First-principles data

## CaLu₂O₄ [Fd3̄m, no. 227]
DFT (PBEsol) results
cell volume per atom: 14.8 Å³/atom
measured: CaLu2O4 (Pnma): volume = 13.29 Å³/atom (diffraction)

## CaPd₃Au [Imma, no. 74]
DFT (r2SCAN) results
cell volume per atom: 18.7 Å³/atom

## Hf₂Zn₃Al [Pmm2, no. 25]
DFT (r2SCAN) results
cell volume per atom: 16.7 Å³/atom

## Pb₄S₂SeTe [P3m1, no. 156]
MACE-MPA-0 (machine-learned potential) results
cell volume per atom: 37.7 Å³/atom

## HgCd₂S₃ [Cc, no. 9]
hybrid DFT (HSE06) results
cell volume per atom: 25.6 Å³/atom

## LaBi₃Cr₄O₁₂ [Pm, no. 6]
r2SCAN+U results
cell volume per atom: 11.7 Å³/atom

## NaSbTeO₆ [P321, no. 150]
r2SCAN+rVV10 results
cell volume per atom: 12.0 Å³/atom

## Pb₅HgTe₆ [C2/m, no. 12]
DFT-LDA results
cell volume per atom: 31.8 Å³/atom

## PuBe₄H₁₂ [Im3̄, no. 204]
DFT (r2SCAN) results
cell volume per atom: 7.4 Å³/atom

## B2 TiRu [Pm-3m]
DFT (r2SCAN) results
cell volume per atom: 14.4 Å³/atom
measured: volume = 14.42 Å³/atom (diffraction)

## IF5 [Cmc21]
rev-vdW-DF2 results
cell volume per atom: 16.1 Å³/atom
measured: IF5 (C2/c): volume = 15.91 Å³/atom (diffraction)

## LiGaO2 [I-42d]
r2SCAN+rVV10 results
cell volume per atom: 10.6 Å³/atom
measured: LiGaO2 (Pna21): volume = 10.75 Å³/atom (diffraction)

## La3Ni2Ge2 [Pbcm]
DFT (PBEsol) results
cell volume per atom: 21.1 Å³/atom

## BaYCuSe₃ [Cmcm, no. 63]
hybrid DFT (HSE06) results
cell volume per atom: 26.0 Å³/atom

## Zn4SiGe3O12 [Cm], +2% biaxial strain in the (010) plane
DFT (PBEsol) results
cell volume per atom: 13.6 Å³/atom

## LiAlSiSe4 [I-4]
AM05 results
cell volume per atom: 24.2 Å³/atom

## Ba₂CaTi₃O₉ [P3m1, no. 156]
hybrid DFT (HSE06) results
cell volume per atom: 12.4 Å³/atom

## AgMnTiS₄ [Imma, no. 74]
DFT (r2SCAN) results
cell volume per atom: 19.5 Å³/atom

## Y3Co4Ga2 [C2/m]
DFT (r2SCAN) results
cell volume per atom: 18.3 Å³/atom

## ZnBr2 [I-42d]
DFT (r2SCAN) results
cell volume per atom: 30.0 Å³/atom
measured: ZnBr2 (I41/acd): volume = 29.42 Å³/atom (diffraction)

## Zr₂AuAg [I4/mmm, no. 139]
PET-OMat-S (machine-learned potential) results
cell volume per atom: 19.7 Å³/atom

## SrTiSi₂O₇ [Cmcm, no. 63], +0.75% [001] uniaxial strain
DFT (r2SCAN) results
cell volume per atom: 12.5 Å³/atom

## Fe₂Pd₃Ni₃ [Pmmm, no. 47]
SevenNet-l3i5 (machine-learned potential) results
cell volume per atom: 13.0 Å³/atom

## tantalum phosphide (TaP) [I4₁md, no. 109]
PET-OMat-S (machine-learned potential) results
cell volume per atom: 15.9 Å³/atom